DFT results

compound  space group  system  observed  theory  volume [Å3/atom]
rhombohedral NiO  R-3m, no. 166  -3% axial strain in the [1-100] direction  unstrained NiO (Fm-3m): volume 9.08 Å³/atom (diffraction)  DFT (LDA)  8.3
hexagonal BiTeF  P63mc, no. 186  -  -  PET-MAD-S 1.6 (machine-learned potential)  28.0